DFT results

formula	symmetry	system	method	remark	result	experiment
SrAuIn₂Ge	No. 107	+1% uniaxial strain along [110]	r2SCAN	-	lowest optical phonon frequency at Γ (imaginary shown as negative) 51.21 cm^-1	-
K2CuNbS4	Fddd	at 300 K	r2SCAN+rVV10	-	lattice contribution to the thermal conductivity parallel to a 1.6 W m-1 K-1; κ_L along b 0.61 W m-1 K-1; c-axis lattice thermal conductivity 0.48 W m-1 K-1	-
Mg2VSbO6	R3	-	r2SCAN	-	bulk modulus B 186 GPa	-
AgSeO4	P-1	-	HSE06	-	calculated band gap 2.08 eV	-
Fr2CeAgI6	Fm-3m	-	HSE06	-	calculated band gap 3.79 eV	-
Nb₂NiAl₃	No. 166	-	PBEsol+SOC	-	calculated band gap 0.00 eV	-
schreibersite (Fe₂NiP)	-	-	r2SCAN	-	magnetic moment 1.20 μ_B/atom	-
Sc3Ag	Immm	-	r2SCAN	-	elastic tensor component C44 25.2 GPa; elastic tensor component C55 45.7 GPa; elastic tensor component C66 48.8 GPa	-
Fe3Al	I4/mmm	-	r2SCAN	-	per-atom electron population of the occupied Fe(3d) states 6.8; mean energy of the filled iron 3d states measured from the Fermi level -2.64 eV; per-atom electron population of the occupied Al(3p) states 2.7; mean energy of the filled aluminum 3p states measured from the Fermi level -3.79 eV	-
Sr₂EuCaMg₂	No. 139	-	MACE-MPA-0 (machine-learned potential)	not the ground state	heat of formation -0.03 eV per atom	-
CaCo₃Pd₄O₁₂	No. 204	-	r2SCAN+U	-	heat of formation -1.05 eV per atom	-
tetragonal NbTe₄ (100)/tetragonal AlInAs₂ (100) [zincblende (110)] stack	-	-	r2SCAN+rVV10	-	shortest film–substrate distance 2.65 Å; interfacial dipole shift -0.25 eV	-
K₂SrCdSb₂	No. 26	-	HSE06 + SOC	-	intrinsic Seebeck coefficient along the a axis at 600 K -386 μV/K; intrinsic Seebeck coefficient along the a axis at 900 K -280 μV/K; undoped thermopower at 600 K with ∇T along b -615 μV/K; undoped thermopower at 900 K with ∇T along b -434 μV/K; intrinsic Seebeck coefficient along the c axis at 600 K -190 μV/K; intrinsic Seebeck coefficient along the c axis at 900 K -141 μV/K	-
BaIn2Se4	Fddd	interstitial In	HSE06	-	(3+/+) level relative to the valence band maximum 0.41 eV; (3+/+) level's depth below the conduction band minimum 2.26 eV	-
Mn₂Ge(001) slab	No. 139	18.4 Å film	r2SCAN	doubtful: it includes the strain energy of another functional's geometry	surface energy γ 1.31 J/m²	-
ScCo₂Ga	No. 123	-	r2SCAN	-	mean Bader charge on scandium atoms 1.43 e; mean Bader charge on cobalt atoms -0.60 e; mean Bader charge on gallium atoms -0.23 e	-
KCuCl₂	No. 166	-	r2SCAN	-	static dielectric constant κ 3.3	-
SrPdSb₃	No. 57	-	r2SCAN+rVV10	-	heat of formation -0.62 eV per atom	-
MgCd₂I₆	No. 12	-	r2SCAN+rVV10 shifted to the HSE06 gap	-	principal refractive index at 589 nm (axis inclined 38° to c) 2.22; refractive index along the b axis at 589 nm 2.26; refractive index for 589 nm light polarised at an angle of 52° to the a-axis 2.27	-
Na4(O2)F5	C2/m	-	r2SCAN	-	electric field gradient V_zz at O -15.9 ×10²¹ V/m²; EFG asymmetry parameter η at the O site 0.14; magnitude of C_Q(O) 9.83 MHz; highest nuclear quadrupole resonance frequency of oxygen 2.94 MHz	-
stannite copper cadmium tin sulphide	-	-1% uniaxial strain along [110]	SCAN0	-	calculated band gap 2.05 eV	unstrained Cu2CdSnS4 (I-42m): band gap 1.45 eV
LiNbO2	P63/mmc	-	r2SCAN	-	vibrational free energy at 50 K 73 meV/atom; vibrational free energy at 100 K 72 meV/atom; vibrational free energy at 200 K 67 meV/atom; vibrational free energy at 298 K 56 meV/atom; vibrational free energy at 600 K -15 meV/atom; vibrational free energy at 1000 K -163 meV/atom	-
Ca₂Ni₃GaSi₄	No. 115	-	r2SCAN	-	interband imaginary permittivity ε″ at 0.5 eV 69; interband imaginary permittivity ε″ at 0.75 eV 34; interband imaginary permittivity ε″ at 1 eV 24; interband imaginary permittivity ε″ at 1.25 eV 21; interband imaginary permittivity ε″ at 1.5 eV 14; interband imaginary permittivity ε″ at 2 eV 10	-
Rb3PtO4	I4/mmm	-	r2SCAN	-	calculated density 5.32 g cm⁻³; energy above the lowest-energy combination of other phases -33 meV/atom	-